formula; space group; case; method; remark; result; experiment
U3Si; No. 139; -; HSE06 hybrid DFT; -; "near-Fermi-level density of states (DOS, window half-width ≈ 0.2 eV) 1.087 states/eV per atom; relative energy vs. the Pm-3m polymorph -41.38 meV/atom"; -
ZnSb2O6; No. 12; constrained to the ZnV2O6 lattice; HSE06 hybrid DFT; -; calculated electronic band gap 2.64 eV; unstrained ZnSb2O6 (P42/mnm): band gap = 3.31 eV (single crystal, 295 K, UV-vis absorption edge)
La3Mo4O16F; No. 2; Nb_Mo defect, 2i site at (0.31, 0.09, 0.01); r2SCAN with HSE06 band edges; further charges may be stable; "number of unpaired electrons (q = 0) 1; number of unpaired electrons (q = -1) 0.00"; -
Ni16Ti7SbO32; P-43m; -; DFT (PBEsol); -; atomic volume 10.2 A^3/atom; -
Cs2Na2B10O17; No. 15; -; r2SCAN meta-GGA; -; 46 component of the elastic stiffness tensor in Voigt notation -11.5 GPa; -
Sr2Cu2HfS5; No. 12; (20-1)-oriented surface, half a layer of HfS2 termination above Cu, from the bulk band edges; r2SCAN meta-GGA; -; surface ionization potential 5.47 eV; -
NdPdAs; P63/mmc; -; r2SCAN with spin–orbit coupling; The undoped crystal's own electrons and holes change the coefficient by 10 μV/K or more up to 10²⁰ per cm³ at 300 K, up to 10²¹ at 600 K and up to 10²¹ at 900 K, and the second set's often at heavier doping and lower temperature too. Those values, of which some even have their sign reversed, hang on the overlap, and on giving electrons and holes the same relaxation time. r2SCAN can close a real gap. In the DFT code and without spin-orbit coupling, HSE06 gives these bands no gap; "relaxation-time-normalized electrical conductivity of the undoped crystal parallel to the a axis at 300 K 100 ×10¹⁸ per Ω m s; relaxation-time-normalized electrical conductivity of the undoped crystal parallel to the a axis at 600 K 110 ×10¹⁸ per Ω m s; relaxation-time-normalized electrical conductivity of the undoped crystal parallel to the a axis at 900 K 110 ×10¹⁸ per Ω m s; σ_c/τ (undoped, 300 K) 31 ×10¹⁸ per Ω m s; σ_c/τ (undoped, 600 K) 37 ×10¹⁸ per Ω m s; σ_c/τ (undoped, 900 K) 42 ×10¹⁸ per Ω m s"; -
BaAg2S2; No. 164; Sr_Ag defect; HSE06 hybrid DFT; -; "ε(+1/0) − E_v 1.95 eV; donor ionization energy (+1/0) 0.01 eV"; -
hexagonal Pd2Ge(10-11) on a tetragonal HgCdTe2(001) [zincblende (100)] substrate; -; -; r2SCAN+rVV10 with HSE06 band edges; this method failed a lab check: a barrier's change between two metals on one substrate; "Φ_Bn -0.22 eV; Φ_Bp 0.65 eV"; -
Ca5SeS4; C2/m; La on Ca's site, site 2a at 0 0 0, in the growth that favours it most; r2SCAN with HSE06 band edges; -; defect formation energy at mid-gap -0.75 eV; -
LaSc2Al3; No. 123; -; rMS-RPBEl; -; near-Fermi-level density of states (DOS, window half-width ≈ 0.2 eV) 0.480 states/eV per atom; -
Pr3RuO7; No. 38; -; r2SCAN meta-GGA; 4f levels left out; "energy above the ground-state hull 0.0 meV/atom; mass density 6.71 g/cm³; total magnetic moment without the 4f contribution 0.00 μB per formula unit"; -
RbAg2H2F; No. 139; -; SevenNet-l3i5 (machine-learned potential); -; lowest optical phonon frequency at Γ (imaginary shown as negative) -594.0 cm-1; -
CuMnAu2O6; No. 15; -; r2SCAN+U; -; "energy above the ground-state hull 126 meV/atom; mass density 8.76 g/cm³; spin-orbit-corrected formation energy per atom -0.734 eV/atom"; -
TaTe2; No. 160; -; r2SCAN+rVV10; -; largest sphere-integrated spin magnetic moment 0.46 μB; -
ZrPdAg2; I4/mmm; -; DFT (PBEsol); without LO-TO splitting; highest phonon wavenumber at q = 0 (without LO–TO splitting) 199 cm-1; -
AgGaSeS; Cc; -; r2SCAN meta-GGA; signs depend on the cell's orientation; "e31 coefficient 0.01 C m⁻²; e32 coefficient 0.06 C m⁻²; e33 coefficient 0.04 C m⁻²; e35 coefficient 0.08 C m⁻²"; -
Ga(IO3)3; No. 173; N_O defect, 6c site (0.13, 0.55, 0.79), in equilibrium with the host's decomposition products; r2SCAN with HSE06 band edges; further charges may be stable; "defect formation energy of the +3 charge state for E_F at the valence band edge 2.06 eV; defect formation energy of the +2 charge state for E_F at the valence band edge 2.98 eV; defect formation energy of the +1 charge state for E_F at the valence band edge 4.22 eV; defect formation energy of the 0 charge state for E_F at the valence band edge 5.43 eV; defect formation energy of the -1 charge state for E_F at the valence band edge 7.62 eV"; -
MnRhTiTe4; No. 1; -; r2SCAN meta-GGA; -; enthalpy of formation -0.58 eV/atom; -
akimotoite (MgSiO3); -; under biaxial strain of +3% in the (11-20) plane; DFT (PBEsol); -; "E_onset (α = 10 μm⁻¹) 6.450 eV; 589 nm reflectivity 8.446 %; n at 589 nm 1.819; optical extinction coefficient at a wavelength of 589 nm 0.000; n at 193 nm 2.115; optical extinction coefficient at a wavelength of 193 nm 0.149"; unstrained MgSiO3 (clinoenstatite): refractive index = 1.66 (at 589 nm, single value)
CaY2ScSe4; No. 10; -; r2SCAN meta-GGA; -; "reflectivity at 450 nm 7 %; reflectivity at 550 nm 22 %; reflectivity at 633 nm 58 %; reflectivity at 650 nm 62 %"; -
Sr2SnS4; P21/m; -; r2SCAN+rVV10; -; "electron effective mass m_e* along the b direction 0.42 mₑ; electron effective mass at 4° from the c axis 0.49 mₑ; effective electron mass at 4° to the a* axis 0.99 mₑ"; -
Cd5OS4; No. 119; -; r2SCAN meta-GGA; signs depend on the cell's orientation; "ionic part of the EO coefficient r13 1.01 pm/V; ionic part of the EO coefficient r51 0.71 pm/V"; -
RbIO2Cl2; Cmcm; -; r2SCAN+rVV10; -; conduction-band effective mass 2.30 mₑ; -